When Fe2RaSe3 (No. 6) is calculated with r2SCAN+rVV10 shifted to the HSE06 gap, the principal refractive index at 589 nm (axis inclined 33° to c) is 2.98, the refractive index at 589 nm for light polarized at 48° to a is 3.77 and the refractive index n along [010] at λ = 589 nm is 4.11.
We ran r2SCAN meta-GGA on GeN2Sr (No. 61) and found that its energy above the convex hull is 33 meV atom⁻¹, its cohesive energy per atom is 4.51 eV atom⁻¹ and its crystal density is 5.41 g/cm3.
When FeIn5 (No. 140) is calculated with r2SCAN meta-GGA (remark: doubtful: two programs disagree under PBEsol), the crystal density is 7.568 g/cm3.
When rocksalt lead selenide ((110) biaxial strain, ε = +1.2%) is calculated with PET-OMAD-S (machine-learned potential), the atomic volume is 28.8 Å3/atom. Experiment gives unstrained PbSe (Fm-3m) a volume of 28.71 Å³/atom (diffraction).
When CoCrWO6 (P42nm) is calculated with r2SCAN+U, the m* of holes parallel to the (001) plane is 3.4 m_e and the effective mass of holes in the c direction is 38 m_e.
We ran MACE-MPA-0 (machine-learned potential) on B2IrRhSr (No. 119) and found that its frequency of the lowest Γ-point optical mode (negative values denote imaginary frequencies) is 74.61 cm-1.
We ran r2SCAN meta-GGA on Al2Ca3Ge3 (No. 63) and found that its atomic volume is 22.8 Å3/atom.
We ran r2SCAN+rVV10 on C10H8Br4Cu2S8 (No. 14) and found that its atomic volume is 15.6 Å3/atom.
We ran r2SCAN with spin–orbit coupling on CB electrons in yttrium carbodiimide (Y2(CN2)3) (No. 167) and found that its peak thermoelectric power factor per relaxation time at room temperature is 19 ×10¹⁰ W/(m K² s), its peak thermoelectric power factor per relaxation time at 600 K is 30 ×10¹⁰ W/(m K² s) and its peak thermoelectric power factor per relaxation time at 900 K is 36 ×10¹⁰ W/(m K² s).
We ran r2SCAN meta-GGA on the 99Ru Mössbauer spectrum of CoRuScSn (No. 216) and found that its ruthenium isomer shift referenced to metallic ruthenium is -0.48 mm/s, its quadrupolar coupling constant at the Ru nucleus is 0.06 mm/s, its main component V_zz of the EFG tensor at Ru is 0.74 ×10²¹ V/m² and its electric field gradient asymmetry η at the ruthenium nucleus is 0.00.
We ran r2SCAN meta-GGA on K3LiO8Pb3 (No. 166) and found that its energy above the convex hull is 27 meV atom⁻¹, its cohesive energy per atom is 3.71 eV atom⁻¹, its crystal density is 6.18 g/cm3 and its E_form (SOC) is -1.305 eV atom⁻¹.
When Cs3DyS6Tb2 (No. 12) is calculated with r2SCAN+rVV10, the m_e* along a is 0.44 m_e, the electron mass parallel to the b-axis is 0.44 m_e and the conduction-band effective mass normal to the (001) plane is 0.56 m_e.
We ran r2SCAN+U+rVV10 shifted to the HSE06 gap on Br8Co2In (No. 12) and found that its long-wavelength limit of the optical refractive index n_∞ is 3.26, its electronic contribution to the dielectric constant is 10.6, its refractive index n (λ = 589 nm) is 1.79, its optical anisotropy Δn in the long-wavelength limit is 1.959, its birefringence at a wavelength of 589 nm is 0.687 and its optical absorption edge at 1 μm⁻¹ (direct transitions only) is 0.57 eV.
When Bi4In3Mg4 (No. 71) is calculated with r2SCAN+rVV10, the calculated E_g (with SOC) is 0.00 eV.
We ran r2SCAN with HSE06 band edges on a-HfSiO4 with a Rh metal gate (remark: a learned potential made the glass; doubtful) and found that its E_F − E_v at the interface is 3.692 eV.
When As4Ni2Pd2Ti3 (No. 6) is calculated with r2SCAN meta-GGA, the NN Ni–As separation is 2.33 Å, the NN Pd–As separation is 2.43 Å and the NN Ti–As separation is 2.48 Å.